Experiment gives MgO6Ta2 (P42/mnm) a static permittivity of 28 (powder, microwave dielectric measurement). We ran B3LYP on trirutile-type MgO₆Ta₂ and found that its static dielectric constant κ is 33.0.
When tetragonal BiLiOSe (P4/nmm) (-2.25% biaxial (001) strain at constant perpendicular cell length) is calculated with r2SCAN, the static dielectric constant κ is 48.3.
When monoclinic barium cobalt fluoride (BaCoF₄) (Cc) is calculated with PBEsol+U, the static dielectric constant κ is 12.9.
We ran HSEsol on Rb2CuTaS4 (Fddd) and found that its static dielectric constant κ is 7.1.
We ran r2SCAN+D3(BJ) on orthorhombic rubidium palladium selenide (Rb₂Pd₃Se₄) (Fmmm) (remark: doubtful) and found that its static dielectric constant κ is 10.0.
We ran r2SCAN and r2SCAN+rVV10 on C16H14K2N6O5 (C2) and found that its static dielectric constant κ is 3.8.
When Mg2CuGaSe4 (I-42m) (+1.6% uniaxial strain along [110]) is calculated with PBEsol (remark: doubtful), the static dielectric constant κ is 9.8.
We ran PBEsol on monoclinic AlAsGa₂P₂ (Cm) and found that its static dielectric constant κ is 12.6.
We ran r2SCAN on rhombohedral I₆O₁₈TiTl₂ (R3̄) and found that its static dielectric constant κ is 20.9.
As measured, ZrO2 (P42/nmc) has a static permittivity of 26 (tetragonal, ceramic, 298 K, at 100 kHz). We ran LDA on ZrO2 (P42/nmc) and found that its static dielectric constant κ is 40.4.
When tetragonal Ga₄GeSb₂Se (I4̄2m) is calculated with r2SCAN, the static dielectric constant κ is 17.7.
When orthorhombic barium calcium magnesium telluride (BaCaMgTe₃) (Cmcm) (under biaxial strain of +3% in the (100) plane) is calculated with r2SCAN, the static dielectric constant κ is 12.2.
When monoclinic double perovskite NiO₆Sr₂Te is calculated with r2SCAN+U and HSE06, the static dielectric constant κ is 14.0.
We ran r2SCAN+U and HSE06 on monoclinic CrO₆Se₂ (P2₁/c) and found that its static dielectric constant κ is 15.6.
When trigonal O₆P₂Ra (P3̄1m) is calculated with PBEsol, the static dielectric constant κ is 10.4.
We ran PBEsol on AlGa3TiO8 (Cm) and found that its static dielectric constant κ is 33.2.
When monoclinic calcium hafnium zirconium nitride (Ca₃Hf₂ZrN₆) (C2/m) is calculated with r2SCAN, the static dielectric constant κ is 66.4.
When monoclinic strontium lead telluride (SrPb₅Te₆) (C2/m) (constrained to the SrSn₅Te₆ lattice) is calculated with PBEsol (remark: doubtful), the static dielectric constant κ is 66.4.
Measurements on O6SbSmSr2 (tetragonal) find a static permittivity of 11 (at 1 MHz). We ran r2SCAN on double perovskite O₆SbSmSr₂ and found that its static dielectric constant κ is 17.1.
When tetragonal GeP₄SnZn₂ (I4̄) (shear strain of +1.2% between the [100] and [001] directions) is calculated with r2SCAN, the static dielectric constant κ is 12.6.
When tetragonal As₂CaSi (I4̄2d) is calculated with r2SCAN, the static dielectric constant κ is 24.7.
When trigonal aluminum gallium tungsten oxide (AlGaWO₆) (P3̄1c) is calculated with PBEsol, the static dielectric constant κ is 27.1.
We ran r2SCAN on rhombohedral Al₄As₄SZn (R3m) (under biaxial strain of +1.6% in the (0001) plane) and found that its static dielectric constant κ is 10.5.
We ran r2SCAN on rhombohedral CSY₂ (R3̄m) and found that its static dielectric constant κ is 57.9.
When triclinic AlGaMgSeTe₃ (P1) is calculated with r2SCAN and r2SCAN+rVV10, the static dielectric constant κ is 9.3.
When monoclinic strontium hafnium tin oxide (Sr₂HfSnO₆) (P2₁/c) is calculated with r2SCAN, the static dielectric constant κ is 20.2.
We ran r2SCAN on trigonal silver magnesium gallium fluoride (AgMgGaF₆) (P3̄1c) and found that its static dielectric constant κ is 5.6.
We ran r2SCAN on tetragonal FK₅La₄O₁₆Si₄ (I4̄) and found that its static dielectric constant κ is 12.2.
We ran r2SCAN+U and HSE06 on Sr3FeO4F (I4/mcm) and found that its static dielectric constant κ is 24.0.
We ran r2SCAN on Rb2ThMo3O12 (C2/c) and found that its static dielectric constant κ is 9.4.
When monoclinic Ba₃MnO₉Sb₂ (C2/c) is calculated with r2SCAN+U and HSE06, the static dielectric constant κ is 19.8.
We ran r2SCAN on monoclinic F₂O₉Sr₂Ti₄ (C2/m) and found that its static dielectric constant κ is 33.1.